Computed values

[r2SCAN] SrScCuTe₃ in Cmcm, no. 63: lowest q = 0 optical phonon frequency ν_opt (minus sign if imaginary) = 41.88 cm⁻¹, direction-averaged CLTE at 300 K = 16.82 ×10⁻⁶ K⁻¹, Grüneisen parameter at 300 K = 1.533, Cp at 300 K = 148.86 J/(mol K), S(298.15 K) = 260.28 J/(mol K)
[PBEsol+DMFT] Nb₂Cr₃Mo in R3̄m, no. 166: Sommerfeld coefficient γ = 23.604 mJ/(mol K²)
[r2SCAN] AgAu₂ in Pnma, no. 62: ΔE_hull = 1 meV atom⁻¹, cohesive energy of the solid = 3.30 eV/atom, density of states at the Fermi level = 0.25 per eV per atom, bare electronic specific heat coefficient γ = 1.80 mJ/(mol K²), calculated density = 15.93 g/cm³, energy of formation including the spin-orbit interaction = -0.062 eV/atom
[PBEsol+DMFT] Nb₄Cr₂IrRh in P4/mmm, no. 123: Sommerfeld coefficient γ = 14.480 mJ/(mol K²)
[r2SCAN] CaAlSiO4F in C2/c: vibrational entropy S_vib at T = 50 K = 4.0 J/(mol K), vibrational entropy S_vib at T = 100 K = 20.0 J/(mol K), vibrational entropy S_vib at T = 200 K = 67.2 J/(mol K), vibrational entropy S_vib at T = 298 K = 114.4 J/(mol K), vibrational entropy S_vib at T = 600 K = 224.8 J/(mol K), vibrational entropy S_vib at T = 1000 K = 319.2 J/(mol K); vs measured: standard entropy = 115.4 J/(mol K) (298.15 K, relaxation calorimetry and DSC)
[PBEsol] GeO₂ (germanium(IV) oxide) in I4₁/amd, no. 141: lowest q = 0 optical phonon frequency ν_opt (minus sign if imaginary) = 192.4 cm⁻¹, direction-averaged CLTE at 300 K = 4.479 ×10⁻⁶ K⁻¹, Grüneisen parameter at 300 K = 0.880, Cp at 300 K = 52.98 J/(mol K), S(298.15 K) = 47.28 J/(mol K); vs measured: GeO2 (amorphous): linear thermal expansion coefficient = 7.1 10⁻⁶/K; GeO2 (hexagonal, P3121): heat capacity = 12.412 cal/(mol K) (298 K); GeO2 (phase not stated): standard entropy = 13.21 cal/(mol K) (298 K); GeO2 (rutile, P42/mnm): Grüneisen parameter = 1.166 (293 K, thermal, from Hill average bulk modulus, ultrasonic pulse)
[r2SCAN] cotunnite (plumbous chloride) (PbCl2), at 4 GPa: lowest q = 0 optical phonon frequency ν_opt (minus sign if imaginary) = 29.07 cm⁻¹, direction-averaged CLTE at 300 K = 16.59 ×10⁻⁶ K⁻¹, Grüneisen parameter at 300 K = 1.601, Cp at 300 K = 73.65 J/(mol K), S(298.15 K) = 123.60 J/(mol K); vs measured: PbCl2 (Pnma) at ambient pressure: linear thermal expansion coefficient = 31 10⁻⁶/K (293 to 393 K), heat capacity = 77.1 J/(mol K) (298 K); PbCl2 (orthorhombic, Pnma) at ambient pressure: standard entropy = 136 J/(mol K)
[PBEsol+DMFT] Heusler TiFe₂Al: Sommerfeld coefficient γ = 19.664 mJ/(mol K²)
[r2SCAN+DMFT at 600 K with a fixed double counting] Ti6SiC4 in Cmcm: proportion of states on the magnetic ions at the poorer edge of the DMFT band gap, defined as 0 if the gap is absent or set by a broad band = 0.00 %, electronic heat capacity coefficient by DMFT = 8.5 mJ/(mol K²)
[PBEsol+DMFT] Nb₃Fe₃Ni₃In₂Ga in Imm2, no. 44: Sommerfeld coefficient γ = 87.19 mJ/(mol K²)
[r2SCAN] CaPt₂GeSi in P4/nmm, no. 129: ΔE_hull = 11 meV atom⁻¹, cohesive energy of the solid = 5.32 eV/atom, density of states at the Fermi level = 0.44 per eV per atom, bare electronic specific heat coefficient γ = 5.15 mJ/(mol K²), calculated density = 9.77 g/cm³, energy of formation including the spin-orbit interaction = -0.906 eV/atom
[r2SCAN] VNi₈ in I4/mmm, no. 139: ΔE_hull = 8 meV atom⁻¹, cohesive energy of the solid = 4.75 eV/atom, density of states at the Fermi level = 0.99 per eV per atom, bare electronic specific heat coefficient γ = 20.97 mJ/(mol K²), calculated density = 9.03 g/cm³
[r2SCAN] Na2SiO3 in Cmc21: isochoric heat capacity CV at T = 50 K = 13.8 J/(mol K), isochoric heat capacity CV at T = 100 K = 46.8 J/(mol K), isochoric heat capacity CV at T = 200 K = 87.6 J/(mol K), isochoric heat capacity CV at T = 298 K = 108.6 J/(mol K), isochoric heat capacity CV at T = 600 K = 134.4 J/(mol K), isochoric heat capacity CV at T = 1000 K = 143.4 J/(mol K); vs measured: heat capacity = 111.9 J/(mol K) (orthorhombic, 298 K)
[r2SCAN] ordered RhSb₀.₅As₀.₅ in Pmc2₁, no. 26: ΔE_hull = 42 meV atom⁻¹, cohesive energy of the solid = 4.57 eV/atom, density of states at the Fermi level = 0.41 per eV per atom, bare electronic specific heat coefficient γ = 1.92 mJ/(mol K²), calculated density = 9.65 g/cm³, energy of formation including the spin-orbit interaction = -0.490 eV/atom
[r2SCAN] AgIn₂ with 2/8 of the Ag sublattice occupied by Au: volume change on formation from the elements = -4.12 %, enthalpy of formation from the elements = -0.0858 eV/atom, energy with respect to the most stable combination of other phases = 0.025 eV/atom
[PBEsol+DMFT] CoPt2Ni2 in I4mm: Sommerfeld coefficient γ = 71.95 mJ/(mol K²)
[r2SCAN, quasi-harmonic to first order, at constant pressure, with the electrons' part, if any] CsVN₂ in Fd3̄m, no. 227: r2SCAN isobaric heat capacity at 300 K = 78.8 J/(mol K)
[r2SCAN] LaZnSn in P6̄m2, no. 187: ΔE_hull = 28 meV atom⁻¹, cohesive energy of the solid = 3.63 eV/atom, density of states at the Fermi level = 0.62 per eV per atom, bare electronic specific heat coefficient γ = 4.38 mJ/(mol K²), calculated density = 6.78 g/cm³, energy of formation including the spin-orbit interaction = -0.744 eV/atom
[PBEsol+DMFT] TiPt₃In₂ in P4/mmm, no. 123: Sommerfeld coefficient γ = 5.100 mJ/(mol K²)
[r2SCAN] Ca₂MnAs₂ in Cmc2₁, no. 36: isochoric heat capacity CV at T = 50 K = 35.5 J/(mol K), isochoric heat capacity CV at T = 100 K = 81.5 J/(mol K), isochoric heat capacity CV at T = 200 K = 111.0 J/(mol K), isochoric heat capacity CV at T = 298 K = 118.0 J/(mol K), isochoric heat capacity CV at T = 600 K = 123.0 J/(mol K), isochoric heat capacity CV at T = 1000 K = 124.0 J/(mol K)
[PBEsol+DMFT] WCo in P4/mmm: Sommerfeld coefficient γ = 3.134 mJ/(mol K²)
[r2SCAN] wurtzite boron nitride (BN): isochoric heat capacity CV at T = 50 K = 0.0 J/(mol K), isochoric heat capacity CV at T = 100 K = 0.8 J/(mol K), isochoric heat capacity CV at T = 200 K = 6.6 J/(mol K), isochoric heat capacity CV at T = 298 K = 15.8 J/(mol K), isochoric heat capacity CV at T = 600 K = 35.4 J/(mol K), isochoric heat capacity CV at T = 1000 K = 43.8 J/(mol K); vs measured: heat capacity = 16.51 J/(mol K) (w-BN (wurtzite), 300 K)
[PBEsol+DMFT] Ni3Bi2Te2 in C2/m: Sommerfeld coefficient γ = 12.110 mJ/(mol K²)
[PBEsol+DMFT] MgWMn2B4 in Pmmm, on the lattice of MgCrMn2B4: Sommerfeld coefficient γ = 14.072 mJ/(mol K²)